Co3InSn5 (C2/m, monoclinic) / r²SCAN / distance to the convex hull: 80 meV/atom / cohesive energy (E_coh): 3.57 eV atom⁻¹ / DOS(EF): 0.15 per eV per atom / Sommerfeld constant without mass enhancement: 3.24 mJ/(mol K²) / calculated density: 7.57 g cm⁻³ / SOC-corrected formation energy: 0.079 eV atom⁻¹
MoPt2Au2 (P-3m1, trigonal) / PBEsol+DMFT / γ: 13.170 mJ/(mol K²)
PdNi2Al (P4/mmm), -1.5% uniaxial strain along [001], other dimensions held / PBEsol+DMFT / γ: 21.228 mJ/(mol K²)
ZrNb2Pt (P42/mmc) / PBEsol+DMFT / γ: 6.456 mJ/(mol K²)
rocksalt stannous telluride (SnTe) (Fm-3m, cubic) / PET-OMAD-S (machine-learned potential) / coefficient of linear expansion at 300 K averaged over the three principal axes: 16.89 ppm/°C / mean Gruneisen parameter ⟨γ⟩ (300 K): 1.669 / isobaric heat capacity Cp at T = 300 K: 50.46 J/(mol K) / S at 298.15 K: 100.36 J/(mol K); vs measured: linear thermal expansion coefficient = 18.6 10⁻⁶/K (313 to 673 K, high-temperature X-ray diffraction), heat capacity = 12.422 cal/(mol K) (298 K), standard entropy = 98.7 J/(mol K) (298 K)
Gd2Ni2SnGe (P-6m2, hexagonal), m/n superlattice, m = 1, n = 1 / PBEsol+DMFT / γ: 10.878 mJ/(mol K²)
Ca2MnGaS5 (Cmc2_1, orthorhombic) / r²SCAN / entropy of lattice vibrations at 50 K: 21.6 J/(mol K) / entropy of lattice vibrations at 100 K: 77.4 J/(mol K) / entropy of lattice vibrations at 200 K: 185.4 J/(mol K) / entropy of lattice vibrations at 298 K: 262.8 J/(mol K) / entropy of lattice vibrations at 600 K: 412.2 J/(mol K) / entropy of lattice vibrations at 1000 K: 525.6 J/(mol K)
MnBr4 (P2/c, monoclinic) / r²SCAN+U+rVV10 / distance to the convex hull: 164 meV/atom / DOS(EF): 0.19 per eV per atom / Sommerfeld constant without mass enhancement: 2.25 mJ/(mol K²) / calculated density: 4.56 g cm⁻³
Ta2RuCN2 (Pm, monoclinic) / PBEsol+DMFT / γ: 9.132 mJ/(mol K²)
VWZn (P3m1) / PBEsol+DMFT / γ: 6.771 mJ/(mol K²)
Fe2NiB (I-4, tetragonal) / PBEsol+DMFT / γ: 66.60 mJ/(mol K²)
IrCo6Ni5 (Immm, orthorhombic) / PBEsol+DMFT / γ: 217.7 mJ/(mol K²)
HfTiTaN3 (I4mm) / PBEsol+DMFT / γ: 4.950 mJ/(mol K²)
Gd4RuCd (F-43m, cubic) / r²SCAN / distance to the convex hull: 0.0 meV/atom / cohesive energy (E_coh): 4.20 eV atom⁻¹ / DOS(EF): 0.71 per eV per atom / Sommerfeld constant without mass enhancement: 10.08 mJ/(mol K²) / calculated density: 8.69 g cm⁻³
Cu5Sn4 with 6/12 substitution of Sn atoms by Bi / r²SCAN (remark: it fails the test of stability) / relative volume of formation: -9.23 % / formation energy: 0.0751 eV/atom / E_hull (compound itself excluded from the hull): 0.098 eV/atom
PdGaTeO6 (C2/c, monoclinic) / r²SCAN / isochoric heat capacity CV at T = 50 K: 18.0 J/(mol K) / isochoric heat capacity CV at T = 100 K: 57.6 J/(mol K) / isochoric heat capacity CV at T = 200 K: 124.2 J/(mol K) / isochoric heat capacity CV at T = 298 K: 163.8 J/(mol K) / isochoric heat capacity CV at T = 600 K: 206.1 J/(mol K) / isochoric heat capacity CV at T = 1000 K: 216.9 J/(mol K)
Fe2Co2Ni (I4/mmm, tetragonal) / r²SCAN / distance to the convex hull: 88 meV/atom / cohesive energy (E_coh): 4.78 eV atom⁻¹ / DOS(EF): 0.69 per eV per atom / Sommerfeld constant without mass enhancement: 8.15 mJ/(mol K²) / calculated density: 8.43 g cm⁻³
Ca2Ni3Ga (R-3m, rhombohedral) / PBEsol+DMFT / γ: 8.598 mJ/(mol K²)
Y2Mn3Si5 (Cm, monoclinic) / r²SCAN / distance to the convex hull: 43 meV/atom / cohesive energy (E_coh): 4.67 eV atom⁻¹ / DOS(EF): 0.43 per eV per atom / Sommerfeld constant without mass enhancement: 10.1 mJ/(mol K²) / calculated density: 5.10 g cm⁻³
Sb2Te2Se (R3m, rhombohedral) / r²SCAN+rVV10 / entropy of lattice vibrations at 50 K: 49.0 J/(mol K) / entropy of lattice vibrations at 100 K: 112.5 J/(mol K) / entropy of lattice vibrations at 200 K: 192.0 J/(mol K) / entropy of lattice vibrations at 298 K: 240.5 J/(mol K) / entropy of lattice vibrations at 600 K: 326.5 J/(mol K) / entropy of lattice vibrations at 1000 K: 390.0 J/(mol K)
Rb2CuCl4 (rubidium tetrachlorocuprate(II)) (Cmce, orthorhombic) / r²SCAN+rVV10 / isochoric heat capacity CV at T = 50 K: 78.4 J/(mol K) / isochoric heat capacity CV at T = 100 K: 129.5 J/(mol K) / isochoric heat capacity CV at T = 200 K: 160.3 J/(mol K) / isochoric heat capacity CV at T = 298 K: 167.3 J/(mol K) / isochoric heat capacity CV at T = 600 K: 172.9 J/(mol K) / isochoric heat capacity CV at T = 1000 K: 174.3 J/(mol K)
La2RhPd3As4 (P-4m2) / r²SCAN / distance to the convex hull: 60 meV/atom / cohesive energy (E_coh): 4.70 eV atom⁻¹ / DOS(EF): 0.40 per eV per atom / Sommerfeld constant without mass enhancement: 9.5 mJ/(mol K²) / calculated density: 8.54 g cm⁻³
RhPd2Pt2 (C2/m, monoclinic) / PBEsol+DMFT / γ: 26.110 mJ/(mol K²)
YRu3P4 (P2_1/m, monoclinic) / PET-OMat, harmonic, on a structure that the potential relaxed and DFT didn't / upper edge divided by lower edge of the lowest-frequency gap in the phonon spectrum computed with a machine-learning force field (1 without a gap): 1 / EZP (ML potential): 46.1 meV/atom / vibrational contribution to the entropy at T = 298 K (ML potential): 197.6 J/(mol K)
carbon-hydrogen glass (74 at.% C and 26 at.% H, 2.023 g/cm3) / r²SCAN+rVV10 (remark: a learned potential made the glass) / S_vib(300 K): 0.657 k_B per atom / zero-point vibrational energy (ZPVE): 203 meV/atom
amorphous B46H29C15N10 at 1.851 g/cm³ / r²SCAN+rVV10 (remark: a learned potential made the glass) / S_vib(300 K): 0.773 k_B per atom / zero-point vibrational energy (ZPVE): 180 meV/atom
Y3TiB8 (P6/mmm, hexagonal) / GGA-PBEsol / coefficient of linear expansion at 300 K averaged over the three principal axes: 6.197 ppm/°C / mean Gruneisen parameter ⟨γ⟩ (300 K): 1.294 / isobaric heat capacity Cp at T = 300 K: 210.5 J/(mol K) / S at 298.15 K: 168.6 J/(mol K)
YAg3Ti4O12 (Im-3, cubic) / r²SCAN / distance to the convex hull: 44 meV/atom / cohesive energy (E_coh): 5.78 eV atom⁻¹ / DOS(EF): 0.24 per eV per atom / Sommerfeld constant without mass enhancement: 11.4 mJ/(mol K²) / calculated density: 6.04 g cm⁻³
CaRu2C2 (Fddd, orthorhombic) / r²SCAN / distance to the convex hull: 6 meV/atom / cohesive energy (E_coh): 6.12 eV atom⁻¹ / DOS(EF): 0.16 per eV per atom / Sommerfeld constant without mass enhancement: 1.90 mJ/(mol K²) / calculated density: 6.58 g cm⁻³
Ba3SiO5 (tribarium silicate) (I4/mcm, tetragonal) / r²SCAN, harmonic / upper bound over lower bound of the lowest forbidden phonon frequency range (DFT-r2SCAN, 1 if there is none): 1.16 / r2SCAN ZPE: 57.2 meV/atom / entropy of lattice vibrations at 298 K at the r2SCAN level: 248.4 J/(mol K)
Mg3Pt4In (I4/mmm, tetragonal) / r²SCAN / distance to the convex hull: 3 meV/atom / cohesive energy (E_coh): 4.62 eV atom⁻¹ / DOS(EF): 0.20 per eV per atom / Sommerfeld constant without mass enhancement: 3.76 mJ/(mol K²) / calculated density: 12.58 g cm⁻³ / SOC-corrected formation energy: -0.799 eV atom⁻¹
C20H20AsF6O4S12 (P-1) / r²SCAN+rVV10 / distance to the convex hull: 246 meV/atom / cohesive energy (E_coh): 4.42 eV atom⁻¹ / DOS(EF): 0.08 per eV per atom / Sommerfeld constant without mass enhancement: 12.0 mJ/(mol K²) / calculated density: 2.03 g cm⁻³